AuCu3-type ScIn3 (Pm-3m) by WC -> cell volume per atom 22.1 Å^3/atom; vs measured: volume 22.18 Å³/atom (diffraction)
CsCdP (P4/nmm) by DFT-PBE -> magnetic moment 0.00 μB per atom
CaY2Co2 (R-3m), element: Ca by PBEsol, harmonic -> Ca RMS thermal displacement per Cartesian direction at 298 K from PBEsol 0.133 Å
fluorite-type CoSi2 by DFT (r2SCAN) -> bulk resistivity at room temperature 8.9 μΩ·cm; vs measured: resistivity 15 μΩ cm (single crystal, 298 K, high residual resistivity from defects)
NbN2 (P-6m2) by DFT (r2SCAN) -> mass per unit volume 6.33 g/cc, decomposition energy (negative if stable) 404 meV/atom, cohesive energy of the solid 5.89 eV atom⁻¹, total density of states (TDOS) at EF 0.15 per eV per atom
MnRhPdSb (F-43m) by DFT (r2SCAN) -> mass per unit volume 10.04 g/cc, decomposition energy (negative if stable) 118 meV/atom, cohesive energy of the solid 4.24 eV atom⁻¹, total density of states (TDOS) at EF 0.54 per eV per atom
RbCoF4 (P2_1/c) by r²SCAN+U -> highest magnetic moment on any atom 3.09 μ_B, magnetization 0.00 T, FM stabilisation energy against the most favourable competing order -77 meV per magnetic atom
(PH4)(HF2) (P-42_1m), compare: mixture by DFT-PBEsol -> volume V from the PBE functional revised for solids (PBEsol) 9.20 Å^3/atom, E_form at the PBEsol level -0.842 eV atom⁻¹